First-principles data

At the r2SCAN level, hexagonal YMgIn in P-62m shows a calculated density of 4.98 g/cc, a formation energy ΔEcp relative to the most competing phases of -86 meV per atom, a cohesive energy of 3.27 eV/atom and a D(EF) of 0.13 per eV per atom.

At the r2SCAN+U level, metastrengite (FePO4·2H2O) shows an energy above the convex hull of 0.0 meV per atom and a calculated density of 2.73 g/cc. Experimentally, FePO4·2H2O (P21/c) has a density of 2.76 g/cm³ (phosphosiderite).

At the the learned potential PET-MAD, at its own relaxed structure and not DFT's level, orthorhombic Ga in Immm shows an equilibrium volume predicted by a machine-learned interatomic potential of 19.97 Å3/atom, a MLFF-predicted E_form after MLFF relaxation of 0.017 eV/atom and a MLIP energy above competing phases (MLIP-relaxed structures) of 17 meV per atom. In the lab, Ga (Cmcm) shows a volume of 18.68 Å³/atom (257 K, diffraction).

At the r2SCAN + spin-orbit coupling level, electron transport in cubic ZrOS shows a Seebeck coefficient S at T = 600 K and doping concentration 1e+18 cm⁻³ of -739 uV/K, a Seebeck coefficient S at T = 600 K and doping concentration 1e+19 cm⁻³ of -541 uV/K, a Seebeck coefficient S at T = 600 K and doping concentration 1e+20 cm⁻³ of -344 uV/K and a Seebeck coefficient S at T = 600 K and doping concentration 1e+21 cm⁻³ of -154 uV/K.

At the M08-HX level, tetragonal ScAlN2 in P4/nmm (at 1.5 GPa) shows a calculated band gap of 4.0 eV.

According to r2SCAN, monoclinic Y8NiZn2 in C2/m has a maximum sphere-projected spin moment of 0.60 μ_B.

At the r2SCAN level, Ca2Zn5Ge3 in P-4m2 shows a hyperbolic spectral bandwidth Δ(ħω) of 0.00 eV and an absorptive part ε2 of the interband dielectric function averaged from 800 to 2500 nm of 32.

At the r2SCAN level, cubic perovskite BaSnO3 (T/K = 300) shows a lattice contribution to the thermal conductivity of 8.5 W m⁻¹ K⁻¹, a κ_lat without phonon-isotope scattering of 8.6 W m⁻¹ K⁻¹, a κL at 100 nm grain size of 6.2 W m⁻¹ K⁻¹, a lattice contribution to the thermal diffusivity of 3.5 mm²/s, a volumetric heat capacity at constant volume of 2.43 MJ/(m³ K) and a heat-capacity-weighted anharmonic linewidth-to-frequency ratio in percent of 2.3. When it is measured, the thermal conductivity is 13.2 W/(m K) (single crystal, 300 K, 3-omega).

At the r2SCAN level, hexagonal HfZrCu2Ga2 in P-6m2 shows an absorptive part ε2 of the interband dielectric function averaged from 800 to 2500 nm of 32.

According to r2SCAN, tetragonal Ca2NiRhGe2 in P-4m2 has an average atomic basin volume of calcium from Bader analysis of 14.8 Å3, an average atomic basin volume of nickel from Bader analysis of 14.6 Å3, an average atomic basin volume of rhodium from Bader analysis of 19.7 Å3 and an average atomic basin volume of germanium from Bader analysis of 27.1 Å3.

According to r2SCAN, 211 MAX phase Ti2AlC has a formation energy per atom of -0.8 eV/atom.

According to MACE-MPA-0 (machine-learned potential), hexagonal CeSH in P63/mmc has a formation energy per atom of -1.5 eV/atom.

According to r2SCAN+D3(BJ), a sheet of ZrSnS4 in Cm (4 layers) has an energy of cleavage of 0.3 J m⁻².

According to r2SCAN+rVV10, rhombohedral K4Dy3PuS8 in R-3m has a NN Dy–S separation of 2.75 Å, a NN Pu–S separation of 2.80 Å and a NN K–S separation of 3.14 Å.

According to r2SCAN+rVV10 with HSE06 band edges, a ScAl3C3 (0001)/ZnO (0001)A stack has a valence band lineup (film measured from the substrate) of 2.42 eV and a conduction band lineup (film measured from the substrate) of 0.627 eV.

According to r2SCAN+rVV10 with HSE06 band edges, the oxygen self-interstitial (O(i)) in monoclinic In2MoO4(TeO3)2 in P21/c (Δμ at the growth limit of lowest defect ΔHf) has a midgap formation energy of 2.94 eV.